First-principles data

At the r²SCAN level, recoil-free γ-ray resonance absorption by antimony-121 in C2 Nb4 P1 Sb1 [P6̄m2] shows an isomer shift against InSb (Sb) of 0.60 mm/s, a quadrupole coupling (Sb) of 7.31 mm/s, a field gradient Vzz (Sb) of -16.7 ×10²¹ V/m² and a field gradient's asymmetry (Sb) of 0.00. At the r²SCAN+rVV10 level, a bilayer with PtSTe on top of MoS₂ shows a binding energy of 16.38 meV/Å², a spacing of 3.598 Å and an interface dipole of -0.176 eV. At the r²SCAN+rVV10 level, a-Se₀.₆Ge₀.₃Ga₀.₁ (remark: a learned potential made the glass; its conductivities tend to be high) shows a Cahill-Pohl minimum thermal conductivity at 300 K of 0.33 W/(m K), a Cahill-Pohl minimum thermal conductivity at high temperature of 0.33 W/(m K), a longitudinal speed of sound of 2.58 km/s and a transverse speed of sound of 1.44 km/s. According to r²SCAN, Pd1 Ru1 Y1 [Imma] has a density of states within about 0.2 eV of the Fermi level of 0.659 states/eV per atom. At the r²SCAN level, Pt7 Sb2 Y1 [I4/mmm] shows a plasma frequency of 4.43 eV, a rms Fermi velocity of 7.29 ×10⁵ m/s, a resistivity times mean free path of 19.2 ×10⁻¹⁶ Ω m², a lowest plasma frequency of 4.41 eV, a highest plasma frequency of 4.44 eV and a resistivity times mean free path along best axis of 19.0 ×10⁻¹⁶ Ω m². According to r²SCAN, Gd1 La1 S2 [R3̄m] has a unscreened plasma energy of free electrons of 4.74 eV, a lowest plasmon of 12.30 eV, a plasmonic quality −ε1/ε2 at 633 nm of 1.6, a sunlight absorbed by an opaque piece of 35 %, a daylight through a 10 nm film of 71 % and a mean interband ε2 from 800 to 2500 nm of 13. At the r²SCAN+D4 level, SnGeS3 [P21/c] shows a computed band gap of 1.91 eV. Measurements on it find a band gap of 2.23 eV. At the r²SCAN level, As1 Na1 O9 W2 [P2₁2₁2₁] shows a formation energy of -2.06 eV/atom. According to HSE, Al1 As1 N2 Ti4 [P6̄m2] has a computed band gap of 0.00 eV. At the r²SCAN level, Er1 Ge2 Ni2 [I4/mmm] shows a resistivity rise at 300 K of 0.35 % per K, a resistivity at 77 K of 4.3 μΩ cm, a resistivity of 8nm wire along best of three axes at 300 K of 23 μΩ cm, a current weighted mean free path at 300 K of 5.7 nm, a Drude lifetime at 300 K of 8.6 fs and an electronic thermal conductivity by Wiedemann Franz at 300 K of 32 W/(m K). At the r²SCAN+rVV10 shifted to the HSE06 gap level, As4 Ba8 Br3 Cl1 [R3̄m] shows a refractive index at long wavelengths of 2.37, an electronic permittivity of 5.63, a refractive index at 589 nm of 2.73, a birefringence at long wavelengths of 0.023, a birefringence at 589 nm of 0.010 and an onset of direct absorption at 1 per μm of 1.77 eV. According to r²SCAN+rVV10, Cl6 Cs1 Th1 Tl1 [P3̄1c] has a formation energy of -2.21 eV/atom. At the r²SCAN+SOC level, Cl4 F2 Ge1 K2 [C2/m] shows a valence spin splitting of 0.00 meV, a valence spin splitting coefficient α of 0.00 eV Å, a conduction spin splitting of 0.00 meV and a conduction spin splitting coefficient α of 0.00 eV Å. According to r²SCAN+rVV10, the tetragonal Zr₃Te (100)/cubic LaPd₃ (100) interface has a work of separation of 3.51 J/m², a shortest distance across of 2.62 Å and a contact potential of -1.46 eV. At the r²SCAN+rVV10 with HSE06 band edges level, interstitial In (Inᵢ) in In1 Sc1 Te3 [Cmc2₁] (at the chemical potential limit most favorable to the defect) (remark: further charges may be stable) shows a formation energy with Fermi level at valence band top (charge +2) of 0.55 eV and a formation energy with Fermi level at valence band top (charge +1) of 0.76 eV. At the r²SCAN+rVV10 with HSE06 band edges level, a Pb-on-Te antisite defect (PbTe) in rock-salt PbTe [Fm3̄m] shows a transition level above valence band (+1/0) of 0.47 eV, a transition level below conduction band (+1/0) of 0.68 eV, a transition level above valence band (0/-1) of 0.47 eV, a transition level below conduction band (0/-1) of 0.68 eV, a transition level above valence band (-1/-2) of 0.49 eV and a transition level below conduction band (-1/-2) of 0.66 eV. According to r²SCAN, Bi2MoO6 [Pbca] has a bulk over shear modulus of 0.84, a longitudinal sound speed of 3.91 km/s, a transverse sound speed of 2.65 km/s, a mean sound speed of 2.90 km/s, a Debye temperature of 363 K and a minimum lattice thermal conductivity of 0.91 W/(m K). According to r²SCAN, Ca1 In2 Y2 [P4/mbm] has a bulk modulus of 52 GPa. According to r²SCAN, Ag1 Al4 Pt1 Y2 [Amm2] has a plasma frequency of 3.29 eV, a rms Fermi velocity of 5.43 ×10⁵ m/s, a resistivity times mean free path of 27.3 ×10⁻¹⁶ Ω m², a lowest plasma frequency of 2.25 eV, a highest plasma frequency of 3.92 eV and a resistivity times mean free path along best axis of 19.4 ×10⁻¹⁶ Ω m². According to r²SCAN, Au3 Ti2 Zr3 [P6₃/mcm] has a resistivity times mean free path along worst axis of 48.1 ×10⁻¹⁶ Ω m² and a spin polarisation of current of 6 %. According to r²SCAN with HSE06 band edges, Mn replacing Hf (MnHf) in Ge2 Hf1 O6 [C2/c] (remark: further charges may be stable) has an emission width at 300 K (hole capture at charge -1) of 0.69 eV. According to r²SCAN, N2 O3 Ti3 [Cm] (for T = 600 K) has a median free path (heat carriers) of 25 nm, a median speed (heat carriers) of 4.4 km/s and a median lifetime (heat carriers) of 4.3 ps. According to SCAN+rVV10, Cu1 Mn1 Rb1 Te2 [I4̄m2] has a volume of 28.3 Å³/atom. According to r²SCAN, LaCuGaGe2 [I-4m2] has a width of hyperbolic range of 0.00 eV and a mean interband ε2 from 800 to 2500 nm of 30. According to HSE06+D3, a 2D sheet of Hf1 S3 Se1 Zr1 [C2/m] (3 ML) has a cleavage energy of 0.25 J/m2. At the r²SCAN+rVV10 level, amorphous Ge9In7Te72S12 (remark: a learned potential made the glass; this method failed its lab check; its conductivities tend to be low) shows a Allen-Feldman thermal conductivity (600 K) of 0.132 W/(m K). At the r²SCAN+rVV10 level, Ag1 Bi1 Se4 Sn2 [P2/m] shows a mean Bader basin volume (Ag) of 20.1 Å³, a mean Bader basin volume (Bi) of 24.3 Å³, a mean Bader basin volume (Sn) of 22.9 Å³ and a mean Bader basin volume (Se) of 28.6 Å³. At the r²SCAN level, Au5 Ba6 Pt1 [Cmmm] shows a wavelength (dip in reflectance) of 570 nm and a reflectance (dip in reflectance) of 27 %. According to r²SCAN+SOC, HgS [P63/m] (remark: The undoped crystal's own electrons and holes change the coefficient by 10 μV/K or more up to 10¹⁸ per cm³ at 300 K, up to 10¹⁹ at 600 K and up to 10²⁰ at 900 K, and the second set's often at heavier doping and lower temperature too. Those values, of which some even have their sign reversed, hang on the gap, and on giving electrons and holes the same relaxation time. r2SCAN usually makes a gap too narrow. HSE06 gives these bands a gap of 0.67 eV) has a undoped conductivity over relaxation time (300 K) of 0.21 ×10¹⁸ per Ω m s, a undoped conductivity over relaxation time (600 K) of 1.1 ×10¹⁸ per Ω m s and a undoped conductivity over relaxation time (900 K) of 2.3 ×10¹⁸ per Ω m s. According to r²SCAN, C1 Ge2 Mo2 Sc2 [C2/m] has a wavelength (dip in reflectance) of 610 nm and a reflectance (dip in reflectance) of 48 %. According to r²SCAN+rVV10, the tetragonal LaOBr (001)/cubic GaAs (110) interface has a work of separation of 0.171 J/m², a shortest distance across of 3.47 Å and an interface dipole of -0.0341 eV. At the r²SCAN+SOC level, Ag2 Bi2 O2 S1 Se1 [P4mm] (remark: The undoped crystal's own electrons and holes change the coefficient by 10 μV/K or more up to 10¹⁸ per cm³ at 600 K and up to 10¹⁹ at 900 K, and the second set's often at heavier doping and lower temperature too. Those values, of which some even have their sign reversed, hang on the gap, and on giving electrons and holes the same relaxation time. r2SCAN usually makes a gap too narrow. HSE06 gives these bands a gap of 0.92 eV) shows a undoped conductivity over relaxation time (a, 300 K) of 5.3e-05 ×10¹⁸ per Ω m s, a undoped conductivity over relaxation time (a, 600 K) of 0.034 ×10¹⁸ per Ω m s, a undoped conductivity over relaxation time (a, 900 K) of 0.40 ×10¹⁸ per Ω m s, a undoped conductivity over relaxation time (c, 300 K) of 2.7e-05 ×10¹⁸ per Ω m s, a undoped conductivity over relaxation time (c, 600 K) of 0.014 ×10¹⁸ per Ω m s and a undoped conductivity over relaxation time (c, 900 K) of 0.13 ×10¹⁸ per Ω m s.